Ni4PtZr [No. 216] (under 5 GPa pressure) was studied in HSE, where its cell volume per atom equals 12.4 Å3/atom.

Within HSE, wurtzite aluminium arsenide [No. 186] is found to have a cell volume per atom of 22.9 Å3/atom. When AlAs (F-43m) is measured, the volume is 22.67 Å³/atom (diffraction).